Calculated properties

tetragonal TlAuCl2 (space group I4/mcm) / r²SCAN+rVV10 / mass density: 7.31 g/cm³ / cohesion energy: 2.96 eV per atom
cubic Rb2LiFeCl6 (space group Fm-3m) / r²SCAN+U+rVV10 / net magnetic moment μ: 0.00 Bohr magnetons per atom
tetragonal CdPbSe2 (space group P-4m2) / DFT (PBEsol) / min. optical phonon freq. at Γ (imag. as negative): 30.70 cm⁻¹
trigonal Cs2HfF6 (space group P-3m1) / r²SCAN+rVV10 / cell volume per atom: 18.8 Å³/atom; vs measured: volume = 19.65 Å³/atom (diffraction)
beta-GaS (space group P6_3/mmc) / r2SCAN meta-GGA / mass density: 3.75 g/cm³ / formation energy ΔEcp relative to the most competing phases: -99 meV atom⁻¹; vs measured: density = 3.86 g/cm³ (hexagonal (lamellar))
cubic ZnAs2N4 (space group Fd-3m), temperature: 300, bands: hse06, carriers: electrons, doping: 19 / phonons at Γ and the response to a field (r²SCAN) / zero-frequency dielectric constant ε(0) given to AMSET: 14.3 / polar phonon effective energy ħω_eff: 80 meV
orthorhombic TbMnO3 (space group Cmcm) / r2SCAN meta-GGA / cell volume per atom: 11.0 Å³/atom; vs measured: TbMnO3 (Pnma): volume = 11.49 Å³/atom (diffraction)
CsCl-type CaCd / r²SCAN, for the best-conducting or the mean polarisation / lowest plasmon energy for the electric field along the most conductive direction or averaged over directions: 8.65 eV
rhombohedral SiBO3 (space group R-3c) / DFT (PBE) / net magnetic moment μ: 0.00 Bohr magnetons per atom
AlBNP (space group P3m1), -1.5% uniaxial strain along [1-100] / PET-MAD-S 1.6+D3(BJ) (machine-learned potential) (remark: without LO-TO splitting) / maximum zone-center phonon frequency (no LO-TO splitting): 814 cm⁻¹
monoclinic Cd2FeOCl5 (space group C2/m) / r²SCAN+U / computed energy gap: 2.53 eV
hexagonal TaWCo6 (space group P-6m2) / PET-OMat-S (machine-learned potential) / bulk modulus B0: 243 GPa
SrAgP (space group P-6m2) / r2SCAN meta-GGA / mass density: 5.31 g/cm³ / formation energy ΔEcp relative to the most competing phases: 45 meV atom⁻¹ / cohesion energy: 3.53 eV per atom / DOS at EF: 0.10 per eV per atom
cryolite-type Na3YCl6 / DFT (PBE) / mass density: 2.34 g/cm³ / formation energy ΔEcp relative to the most competing phases: 0 meV atom⁻¹ / cohesion energy: 3.65 eV per atom
SrI2 (space group Fm-3m) / r²SCAN+rVV10 / mass density: 4.48 g/cm³ / cohesion energy: 3.51 eV per atom; vs measured: SrI2 (Pbca): density = 4.55 g/cm³, cohesive energy = 3.23 eV per atom (heats of formation)
hexagonal BiTeF (space group P6_3mc) / r²SCAN+rVV10 / mass density: 7.32 g/cm³ / formation energy ΔEcp relative to the most competing phases: 120 meV atom⁻¹ / cohesion energy: 3.20 eV per atom
CaAgSb (space group Pnma) / r2SCAN meta-GGA / mass density: 5.98 g/cm³ / formation energy ΔEcp relative to the most competing phases: 7 meV atom⁻¹ / cohesion energy: 3.30 eV per atom
rhombohedral UON (space group R-3m) / DFT (PBEsol) / mass density: 12.12 g/cm³ / DOS at EF: 1.07 per eV per atom
orthorhombic Y13Co4Ni2 (space group Immm) / r2SCAN meta-GGA / net magnetic moment μ: 0.09 Bohr magnetons per atom
hexagonal Rh3Cu (space group P-6m2) / PET-OMAD-S (machine-learned potential) (remark: without LO-TO splitting) / maximum zone-center phonon frequency (no LO-TO splitting): 253 cm⁻¹
AlB2-type TaB2, -3% biaxial strain in the (11-20) plane / PET-MAD-S 1.6 (machine-learned potential) / min. optical phonon freq. at Γ (imag. as negative): 415.9 cm⁻¹
tetragonal CsK3Pd2H4 (space group P4/mmm), gap: HSE06, wavelength: 589, thickness: 500 / r2SCAN meta-GGA / computed Kane energy at the minimum direct band gap: 0.00 eV
chalcopyrite AgGaS2 (space group I-42d) / HSE06 hybrid DFT / computed energy gap: 2.25 eV; vs measured: band gap = 2.76 eV (chalcopyrite)
WSSe, two-dimensional structure, two layers, turned 180°, S over a hollow / SevenNet-0+D3(BJ) (machine-learned potential) / interlayer binding energy Eb of the two sheets: 0.554 J/m²